Simulation summary

Sr2AmO4 (Pbam) / r2SCAN / hole mass (along c) 2.1 m_e / hole mass (along b) 20 m_e
K3Nb3O6(BO3)2 (P31m) / r2SCAN / volume 13.3 Å³ per atom; vs experiment: volume = 13.16 Å³/atom (diffraction)
La2TiPt3Ga4 (P-4m2) / r2SCAN / plasma frequency 3.89 eV / rms Fermi velocity 4.29 ×10⁵ m/s / resistivity times mean free path 15.0 ×10⁻¹⁶ Ω m² / lowest plasma frequency 2.96 eV / highest plasma frequency 4.27 eV / resistivity times mean free path along best axis 13.1 ×10⁻¹⁶ Ω m²
C17H11Cl2CuN3 (P-1) / r2SCAN+rVV10 / electron density of states mass 16 m_e / effective density of conduction states at 300 K 1.7e+21 per cm³ / distance to the next conduction band of its spin 0.45 eV / hole mass 19 m_e / hole density of states mass 9.6 m_e / effective density of valence states at 300 K 7.4e+20 per cm³
Ca3Lu4O9 (R3), free holes / r2SCAN + SOC (remark: The holes are so heavy that they may hop rather than move in bands, which the calculation assumes) / highest power factor over relaxation time (300 K) 5.5 ×10¹⁰ W/(m K² s) / highest power factor over relaxation time (600 K) 6.5 ×10¹⁰ W/(m K² s) / highest power factor over relaxation time (900 K) 6.2 ×10¹⁰ W/(m K² s)
Lu2W3O12 (Pbcn) / r2SCANh / magnetic moment 0.00 μB per atom
Ag5Li3 (P4/mmm), under 3 GPa pressure / r2SCAN / volume 16.4 Å³ per atom
Ca4In2Al (R-3m) / r2SCAN / shear modulus 20.3 GPa / Young's modulus 50.0 GPa / Poisson ratio 0.23 / density 3.19 g/cm³ / hydrostatic bulk modulus 30.8 GPa / universal anisotropy index 0.77